We ran DFT-r2SCAN on Pd6BiTe [P4/mmm] and found that its Pd 4d PDOS per atom integrated over occupied states is 9.3, its E_F-referenced center of mass of the occupied Pd 4d partial DOS is -2.72 eV, its Bi 6s PDOS per atom integrated over occupied states is 1.7, its E_F-referenced center of mass of the occupied Bi 6s partial DOS is -11.54 eV, its Bi 6p PDOS per atom integrated over occupied states is 2.9 and its E_F-referenced center of mass of the occupied Bi 6p partial DOS is -4.76 eV.

When C2N2 [Pbca] is calculated with r2SCAN+rVV10, the cell volume per atom is 15.9 Å^3/atom.

We ran DFT-r2SCAN on Ba2Ag3ZnAl4 [P-4m2] and found that its hyperbolic window width is 0.00 eV and its absorptive part ε_2 of the interband dielectric function averaged from 800 to 2500 nm is 32.

We ran r2SCAN+U on CuV6O15 [P1] and found that its bulk modulus is 62 GPa.

We ran DFT-PBEsol on Ge5As [C2/m] (remark: doubtful: the cell and its end members may not have kept one structure) and found that its ΔE_mix vs. R-3m Ge and R-3m As is -17.81 meV per atom.

When Sc4N2SbTe [P-6m2] is calculated with DFT-PBEsol, the calculated energy gap is 0.00 eV.

We ran DFT-r2SCAN on Zr3O2 [R-3c] and found that its magnitude of e²qQ/h at the O site is 0.877 MHz and its highest O NQR frequency is 0.263 MHz.

We ran r2SCAN+U on Mg3Cr4(PO4)6 [P-1] and found that its splitting between the top valence band and the next same-spin band is 0.03 eV.

We ran DFT-r2SCAN on BiCrS2 [R-3m] and found that its total magnetic moment per atom is 0.00 μ_B/atom.

When Cs4NaCuO2Se [P4/mmm] is calculated with r2SCAN+rVV10, the cell volume per atom is 32.1 Å^3/atom.

When a P atom occupying a S lattice site (P_S) in antimony trisulfide (Sb2S3) [C2/m] (Wyckoff position 4i (0.15, 0, 0.17), at the chemical potential limit that most favours the defect) is calculated with r2SCAN+rVV10 with HSE06 band edges, the formation energy ΔE_f with the Fermi level at the center of the bandgap is 0.73 eV.

We ran DFT-HSE06 on AlCrAsO6 [P-31c] and found that its calculated E_g (direct) is 0.82 eV.

When HfTi7B4N4 [Cm] is calculated with PET-OMat-S (machine-learned potential), the Hill-averaged shear modulus G_H is 151.8 GPa, the VRH Young's modulus is 370.1 GPa, the ν (Hill average) is 0.219, the polycrystalline longitudinal sound velocity is 8.329 km/s, the isotropic aggregate V_S is 4.998 km/s and the θ_D from elastic constants is 752.6 K.

When FeGa2TeO8 [Cmmm] is calculated with r2SCAN+U, the unscreened plasma frequency is 1.93 eV, the rms band velocity at the Fermi level is 2.85 ×10⁵ m/s, the product of resistivity and mean free path is 49.6 ×10⁻¹⁶ Ω m², the minimum unscreened plasma frequency is 0.52 eV, the largest intraband plasma frequency is 3.18 eV and the ρλ product along the best axis is 22.5 ×10⁻¹⁶ Ω m².

We ran DFT-r2SCAN on Ba5AgGa2 [I4/mcm] and found that its V_zz at the Ag nucleus is -7.96 ×10²¹ V/m², its EFG asymmetry (Ag) is 0.00, its V_zz at the Ga nucleus is 5.79 ×10²¹ V/m², its EFG asymmetry (Ga) is 0.88, its magnitude of e²qQ/h at the Ga site is 24.0 MHz and its highest Ga NQR frequency is 13.4 MHz.

When Hg2Zn2STe2Se [Pm] is calculated with PET-OMAD-S (machine-learned potential), the lowest optical-branch frequency at the BZ center (negative for an imaginary mode) is 15.57 cm⁻¹.

We ran r2SCAN+rVV10 on Li3N(10-10) covered by Ti(0001) (remark: this method failed a lab check: work of separation) and found that its work of separation is 1.90 J/m².

We ran r2SCAN+rVV10 on the 119Sn Mössbauer spectrum of BaSn2Te3 [Pmc21] and found that its ⟨δ⟩ relative to CaSnO3 or SnO2 is 3.38 mm/s.

When orthorhombic gadolinium scandate (at the r2SCAN geometry) is calculated with r2SCAN with independent particles and HSE06's gap, at 589 nm, the optical refractive index is 2.05 and the n_max − n_min is 0.0489. When GdScO3 (Pnma) is measured, the refractive index is 2.17 (film, ellipsometry at 400 nm).

We ran DFT-HSE06 on a complex of a Mg atom occupying a B lattice site and a Be atom occupying a B lattice site (Mg_B–Be_B) in h-boron nitride [P63/mmc] (remark: Be_B–Mg_B(+2) can rearrange into a lower defect) and found that its binding energy of the complex for Fermi level at the valence band maximum (positive if bound) is 1.25 eV.

When a Zr atom occupying a Ta lattice site (Zr_Ta) in TaRuPd2 [P4/mmm] (1/8 substitution) is calculated with DFT-r2SCAN, the unit-cell parameter a is 3.839 Å, the cell parameter along the c axis is 4.068 Å, the mean dopant–neighbour distance over the 12 closest atoms is 2.808 Å and the relative change in volume per atom is 0.658 %.

We ran DFT-r2SCAN on Y4IrPd2 [R-3m] and found that its imaginary part of the interband dielectric function at 0.5 eV is 48, its imaginary part of the interband dielectric function at 0.75 eV is 58, its imaginary part of the interband dielectric function at 1 eV is 40, its imaginary part of the interband dielectric function at 1.25 eV is 25, its imaginary part of the interband dielectric function at 1.5 eV is 15 and its imaginary part of the interband dielectric function at 2 eV is 12.

When K2AgNiCl6 [I4/m] is calculated with DFT-HSE06, the largest sphere-integrated Ni moment magnitude is 1.62 μ_B and the largest sphere-integrated Ag moment magnitude is 0.35 μ_B.

When CsGdMo2O8 [P2/c] (at T = 600 K) is calculated with DFT-r2SCAN, the κ-weighted median phonon group velocity for transport along the most conductive direction is 1.4 km/s and the τ_median of heat carriers along the axis of largest κ is 0.42 ps.

We ran DFT-r2SCAN on MgZr5 [P-62m] and found that its ⟨q_Bader⟩(Mg) is 1.41 e and its ⟨q_Bader⟩(Zr) is -0.28 e.

We ran r2SCAN+rVV10 on Sr2Ag3InSb4 [P-4m2] and found that its wavelength at the reflectance minimum is 660 nm and its dip reflectivity R_dip is 39 %.

When a F atom occupying a S lattice site (F_S) in bulk Janus 2H-molybdenum sulfide selenide (at the defect's most favorable μ limit) is calculated with r2SCAN+rVV10 with HSE06 band edges, the formation energy ΔE_f with the Fermi level at the center of the bandgap is 1.47 eV.

We ran r2SCAN+rVV10 on K2PuO2Cl4 [C2/m] and found that its magnetic polarization J is 0.11 T.

We ran DFT-HSE06 on Li2In2GeS6 [Cc] and found that its ΔH_f is -0.87 eV/atom.

We ran DFT-r2SCAN on Ba4Ga2O7 [P21/c] and found that its energy above the hull (EAH) is 0.0 meV per atom, its cohesive energy of the solid is 5.25 eV/atom and its mass per unit volume is 5.85 g/cm3.

When the GaN–Sr0.8Y0.2O1.1 interface is calculated with r2SCAN with hybrid band edges (remark: a learned potential made the glass), the valence band offset E_v(GaN) − E_v(Sr0.8Y0.2O1.1) is 0.174 eV.

When K3LuBr6 [R3] is calculated with SevenNet-l3i5 (machine-learned potential), the lowest optical-branch frequency at the BZ center (negative for an imaginary mode) is 38.36 cm⁻¹.